Calculated properties

With PBEsol, we obtain for delafossite copper scandium oxide (R-3m) a median of the energy distribution of optical transitions of 5.229 eV.
With r²SCAN, we obtain for a (10-10)-oriented surface of α-germanium(IV) nitride (remark: may be polar) a surface energy γ of 2.1 J m-2.
Measurements on InSe (R3m) find a band gap of 1.22 eV (modulated reflectance at room temperature). Calculations on γ-indium monoselenide (R3m) with HSE06+D3 yield a calculated band-gap energy of 1.2 eV.
Calculations on electrons in rhombohedral potassium cadmium arsenide K4CdAs2 (R-3m) with r2SCAN with spin–orbit coupling (remark: The undoped crystal's own electrons and holes change the coefficient by 10 μV/K or more up to 10¹⁸ per cm³ at 900 K, and the second set's often at heavier doping and lower temperature too. Those values hang on the gap, and on giving electrons and holes the same relaxation time. r2SCAN usually makes a gap too narrow. HSE06 gives these bands a gap of 1.28 eV) yield a thermopower at 600 K for a doping level of 1e+18 cm⁻³ of -416 uV/K, a thermopower at 600 K for a doping level of 1e+19 cm⁻³ of -225 uV/K and a thermopower at 600 K for a doping level of 1e+20 cm⁻³ of -78 uV/K.
With r2SCAN shifted to the HSE06 gap with spin–orbit coupling, we obtain for Bi3BS6 (Cmc21) an a-axis refractive index at 589 nm of 4.85, a nb(589 nm) of 4.45 and a c-axis refractive index at 589 nm of 4.82.
With MACE-MPA-0 (machine-learned potential), we obtain for Zn3SO2 (Pm) an atomic volume of 15 Å³/atom.
With r²SCAN, we obtain for orthorhombic zirconium iron silicide Zr3Fe2Si3 (Cmcm) (remark: the magnetic order is undecided) a maximum local moment m_max of 2.05 μ_B, a saturation magnetization of 0.00 T, an unsigned degree of spin polarisation at EF of 0.00 % and a ferromagnetic stabilization energy relative to the lowest competing magnetic order of -2 meV per magnetic atom.
Experiment gives GdCo3B2 (P6/mmm) a saturation moment per atom of 1.15 μB (magnetization). With HISS, we obtain for hexagonal gadolinium cobalt boride GdCo3B2 (P6/mmm) a magnetization M of 1.4 μB/atom.
With r2SCAN with spin–orbit coupling, we obtain for rhombohedral S4Se2Ta2V (R3m) an anisotropy constant K of -4.37 MJ/m³, a magneto-crystalline anisotropy energy E_MCA of -4.9 meV per magnetic atom and a total spin magnetisation (μ₀M_spin) of 0.14 T.
Calculations on rhombohedral indium aluminum antimonide In3Al2Sb5 (R3m) with TPSS yield a calculated min. direct gap of 0.405 eV.
With r²SCAN, we obtain for monoclinic uranium neptunium tantalum nitride UNp2TaN4 (P2/m) a Ta–N nearest-neighbor distance of 2.20 angstrom, a U–N nearest-neighbor distance of 2.34 angstrom and a Np–N nearest-neighbor distance of 2.42 angstrom.
With r²SCAN, we obtain for tetragonal scandium titanium zinc nitride ScTi2ZnN (P4/mmm) a Ti quadrupolar coupling magnitude of 57.7 MHz, a highest-frequency Ti NQR line of 12.3 MHz, an electric field gradient Vzz at Zn of 0.22 ×10²¹ V/m², a η of the EFG at Zn of 0.00, a Zn quadrupolar coupling magnitude of 0.648 MHz and a highest-frequency Zn NQR line of 0.194 MHz.
With BEEF-vdW, we obtain for a (100)-oriented surface of tetragonal magnesium mercury selenide MgHg4Se5 (I-4m2) (4.3 Å thick film) a surface electron affinity χ of 4.5 eV.
With DD-PBE0, we obtain for Ag2SiSe3 (Cc) a calculated min. direct gap of 1.051 eV.
Calculations on trigonal indium gallium aluminum antimonide InGa2Al3Sb6 (P3m1) (at p = 4 GPa) with PBEsol (remark: without LO-TO splitting) yield an ω_max(Γ) of 347 cm^-1.
With r²SCAN, we obtain for orthorhombic intermetallic Cr5Rh (Cmmm) a σ_abs/V for a small spherical nanoparticle in water at λ = 400–700 nm of 11 μm²/μm³ and a σ_abs/V for a small spherical nanoparticle in water at λ = 700–1350 nm of 3.9 μm²/μm³.
With HSE06, we obtain for monoclinic AsBO3 (P21/c) a calculated smallest direct gap of 5.62 eV and a calculated band gap with SOC of 5.57 eV.
With r2SCAN with hybrid band edges, we obtain for amorphous Ti0.7Ga0.3O1.85 on Ge (remark: a learned potential made the glass; this method failed its lab check) an electron barrier height of 1.194 eV and a hole barrier height of 3.208 eV.
With r²SCAN, we obtain for rhombohedral intermetallic V7W6 (R-3m) a resistivity–mean free path product along the worst axis of 24.7 ×10⁻¹⁶ Ω m².
Calculations on Pnma cesium sulfide (100) covered by R-3 La4Ti3O12 (10-14) with r2SCAN+rVV10 yield an interface separation energy of 0.940 J m-2, a shortest distance across the interface of 2.74 angstrom and a potential step due to the interface dipole of 2.11 eV.
With r²SCAN, we obtain for orthorhombic titanium oxide Ti6O (Cmmm) an interband imaginary permittivity ε″ at 3 eV of 16 and an interband imaginary permittivity ε″ at 5 eV of 7.1.
Calculations on antiperovskite CCo3Zn with r²SCAN yield a saturation magnetization of 0.00 T and a ferromagnetic stabilization energy relative to the lowest competing magnetic order of -7 meV per magnetic atom.
Calculations on trigonal intermetallic Hg2Sn (P-3m1) with r2SCAN+rVV10 yield an atomic volume of 25 Å³/atom.
With r2SCAN+rVV10 and r2SCAN, we obtain for Rb2SiAs2 (Ibam) a centre of the most intense infrared absorption band of 344 cm^-1, an integrated molar absorption coefficient of the strongest IR band of 798 km/mol, a total integrated IR intensity of 1077 km/mol and a highest polar LO phonon frequency of 401 cm^-1.